Computed values

Tl₄PbTe₃ in I4/mcm | r²SCANh | volume: 33.4 Å³/atom [expt.: volume 31.96 Å³/atom (diffraction)]
bcc Sn in Im-3m | DFT-r2SCAN | volume: 26.8 Å³/atom [expt.: Sn (I41/amd): volume 27.05 Å³/atom (diffraction)]
CuIn in P6₃/mmc | G0W0@r²SCAN | τe at 2 eV (G₀W₀): 11.1 fs | G₀W₀ IMFP for 2 eV electrons: 15.1 nm | G₀W₀ IMFP for 5 eV electrons: 3.4 nm | G0W0 hole lifetime at 2 eV: 13.3 fs | inelastic mean free path (IMFP) of 2 eV holes from G₀W₀: 8.8 nm
Li₃AmO₄ in I4/mmm | DFT-r2SCAN | largest sphere-integrated spin magnetisation: 3.73 μB
LaEu₃Al₈ in R3m | DFT-r2SCAN | La 5d partial density of states at the Fermi level per eV per La atom: 0.58 | La 4f partial density of states at the Fermi level per eV per La atom: 0.059 | Eu 5d partial density of states at the Fermi level per eV per Eu atom: 0.50 | Eu 4f partial density of states at the Fermi level per eV per Eu atom: 0.52 | Al 3p partial density of states at the Fermi level per eV per Al atom: 0.24
Mn₂VGa in Fm3̄m, double counting: fixed, bands: pbesol, kelvin: 600 | PBEsol+DMFT at 600 K with a fixed double counting, paramagnetic | gap in the paramagnetic DMFT spectral function: 0.0 eV | DMFT mass enhancement: 3.26 | γ_DMFT per f.u.: 44.9 mJ/(mol K²) | long-time local moment from DMFT: 1.69 μB | max. local √⟨m_z²⟩ (DMFT): 2.61 μB
CsSb(AsO₄)₂ in P3̄ | DFT-r2SCAN | volume: 17.0 Å³/atom
Cs₄PrAc₃S₈ in R3̄m | r²SCAN+rVV10 | electron DOS effective mass: 0.87 m_e | effective density of states in the conduction band at room temperature: 2e+19 per cm³ | ΔE to next CB: 0.02 eV | effective hole mass: 1.9 m_e | DOS effective mass m*_DOS (holes): 6.1 m_e | valence band effective density of states Nv at room temperature: 3.8e+20 per cm³
YbAl₂S₄ in Cccm, at 300 K | DFT-r2SCAN | lattice heat conductivity: 2.9 W m-1 K-1 | lattice thermal conductivity κl in the absence of isotopic disorder: 2.9 W m-1 K-1 | phonon thermal conductivity κph in grains of size 100 nm: 2.3 W m-1 K-1 | lattice thermal diffusivity: 1.8 mm²/s | heat capacity at constant volume (Cv): 1.66 MJ/(m³ K) | anharmonic linewidth/frequency (heat-capacity-weighted, %): 2.3
ordered Ba₀.₇₅Sr₂.₂₅AlO₄F in P422, at 300 K | DFT-r2SCAN | κL along a: 2.1 W m-1 K-1 | lattice thermal conductivity κl in the b direction: 2.1 W m-1 K-1 | κ_lat (c axis): 1.9 W m-1 K-1
Tl₃AgTe₂ in P2₁/c | DFT-HSE06 | calculated VBM–CBM gap: 0.90 eV
In₄SbSe₃ in I4/mmm, +1% biaxial strain in the (001) plane | PET-OMAD-S (machine-learned potential) | volume: 25.4 Å³/atom
Sn4SbAs5 in I4/mmm | DFT-r2SCAN | normalized first moment of the occupied Sb 5p projected density of states about EF: -3.84 eV | 4s-projected electron count per As site in the occupied bands: 1.7 | normalized first moment of the occupied As 4s projected density of states about EF: -10.83 eV | 4p-projected electron count per As site in the occupied bands: 3.6 | normalized first moment of the occupied As 4p projected density of states about EF: -3.28 eV
AgNbTe2 in Cm | r²SCAN+rVV10 | volume: 24.5 Å³/atom
LaCuSn in P63/mmc, electrons | r²SCAN+SOC (remark: The undoped crystal's own electrons and holes change the coefficient by 10 μV/K or more up to 10²¹ per cm³ at 300 K, up to 10²¹ at 600 K and up to 10²¹ at 900 K, and the second set's often at heavier doping and lower temperature too. Those values hang on the overlap, and on giving electrons and holes the same relaxation time. r2SCAN can close a real gap. HSE06 gives these bands no gap) | thermoelectric power at room temperature and a carrier density of 1e+18 cm⁻³: -12 μV K⁻¹ | thermoelectric power at room temperature and a carrier density of 1e+19 cm⁻³: -12 μV K⁻¹ | thermoelectric power at room temperature and a carrier density of 1e+20 cm⁻³: -12 μV K⁻¹ | thermoelectric power at room temperature and a carrier density of 1e+21 cm⁻³: -9 μV K⁻¹
KPuN2 in R-3m | DFT-r2SCAN | volume: 16.9 Å³/atom
CsLiCdO₂ in P3m1 | DFT-r2SCAN | density ρ: 5.572 g/cm^3 | mean nearest-neighbour (NN) spacing: 2.336 Å | unit-cell parameter a: 3.649 Å | lattice constant c: 7.347 Å | ⟨d⟩ from the Cs site to its 9 NNs: 3.132 Å
PtSn₇W₈O₃₂ in C2 | DFT-r2SCAN | density ρ: 7.60 g/cm^3 | energy above the convex hull of competing phases: 106 meV atom⁻¹ | cohesive energy: 5.76 eV per atom
amorphous Sn51Zn22W20Ga7 oxide | r²SCAN+rVV10 (remark: a learned potential made the glass) | density ρ: 6.39 g/cm^3
K₃PaSn₂O₆ in P3̄m1 | DFT-r2SCAN | energy above the convex hull: 0.0 meV atom⁻¹ | cohesive energy: 5.06 eV per atom | density ρ: 4.95 g/cm^3 | formation enthalpy with spin-orbit coupling: -2.356 eV per atom
Sc₃Mn₃Ge₂Si in P6̄2m | DFT-r2SCAN | stiffness coefficient c11: 174 GPa | stiffness coefficient c12: 43.8 GPa | stiffness coefficient c13: 62.5 GPa | stiffness coefficient c33: 173 GPa | stiffness coefficient c44: 89.6 GPa
Ti₈ON₄ in P4̄m2 | DFT-r2SCAN | Ti 3d partial density of states at the Fermi level per eV per Ti atom: 0.87 | O 2p partial density of states at the Fermi level per eV per O atom: 0.068 | N 2p partial density of states at the Fermi level per eV per N atom: 0.090
Hf₃ZrN in Immm | DFT-r2SCAN | Hf 5d partial density of states at the Fermi level per eV per Hf atom: 0.95 | Zr 4d partial density of states at the Fermi level per eV per Zr atom: 0.81 | N 2p partial density of states at the Fermi level per eV per N atom: 0.073
YMg₂Ag₂ in P3̄m1 | DFT-r2SCAN | zz component of the Ag electric-field-gradient tensor in its principal axis system: -1.68 ×10²¹ V/m² | Ag quadrupolar asymmetry parameter ηQ: 0.00
Zr2AuCd in P4mm | WC | density of states within about 0.2 eV of the Fermi energy: 0.422 states/eV per atom | Fermi velocity averaged over the Fermi surface: 4.634 10⁵ m/s
YAsTe in P4/nmm | PET-OMat-S (machine-learned potential) (remark: without LO-TO splitting) | highest phonon wavenumber at q = 0 (without LO–TO splitting): 177 cm^-1
rhombohedral LaAlO₃, missing aluminum atom | DFT-HSE06 (remark: the host may rearrange around v_Al(+2); a lower state of v_Al(+2) may be missing; another spin is within 0.1 eV) | magnetic moment (q = +2): 3 μB
P6₃/mmc AuSn(101̄1) deposited on I4₁/amd TbAsO₄(100) | r²SCAN+rVV10 | shortest interatomic distance across the interface: 2.29 Å
Y₄ZnGa₃ in P4/mmm | DFT-r2SCAN | volume: 22.6 Å³/atom
Ag6AlF12 in R-3 | DFT-r2SCAN (remark: may be too low, without LO-TO splitting) | upper limit of the phonon spectrum: 571 cm^-1
ScMo₄ in I4/m | DFT-r2SCAN | volume: 16.4 Å³/atom
BaCo₂Sn₂O₇ in C2/m | r²SCAN+U | 5p-projected electron count per Ba site in the occupied bands: 5.9 | barium 5p band centre (filled states only, valence band top at zero): -11.28 eV | 3d-projected electron count per Co site in the occupied bands: 7.2 | cobalt 3d band centre (filled states only, valence band top at zero): -2.61 eV | 5s-projected electron count per Sn site in the occupied bands: 0.6 | tin 5s band centre (filled states only, valence band top at zero): -7.27 eV